DFT results

| Compound | Space group | System | Method | Thermodynamic Grüneisen parameter γ$_{th}$ at room temperature | Heat capacity at constant pressure (300 K) [J/(mol K)] | Third-law entropy at 298.15 K [J/(mol K)] | measured |
|---|---|---|---|---|---|---|---|
| cadmium telluride (CdTe) | - | at 1 GPa | DFT-PBEsol | 0.345 | 48.66 | 94.56 | CdTe (F-43m) at ambient pressure: Grüneisen parameter = 0.52 (high-temperature value, thermal expansion), standard entropy = 100.4 J/(mol K) (298 K); CdTe (cubic, F-43m) at ambient pressure: heat capacity = 49.2 J/(mol K) (300 K) |
| CuAgIn2S4 | I-4 | - | DFT-PBEsol | 0.657 | 184.56 | 282.56 | - |
| thortveitite-type cadmium pyrovanadate (Cd2V2O7) | - | - | DFT-PBEsol | 0.441 | 210.8 | 257.1 | heat capacity = 223 J/(mol K) (320 K, differential scanning calorimetry) |
| chalcopyrite copper gallium disulfide (CuGaS2) | - | - | DFT-r2SCAN | 1.118 | 90.32 | 117.56 | heat capacity = 89.2 J/(mol K) (single crystal) |
| tetragonal lead titanium oxide (PbTiO3) | P4mm, tetragonal | - | DFT-r2SCAN | 0.042 | 100.65 | 120.30 | heat capacity = 104.4 J/(mol K) (macedonite, 298.15 K), standard entropy = 26.75 cal/(mol K) (distorted CaTiO3 type, 298 K) |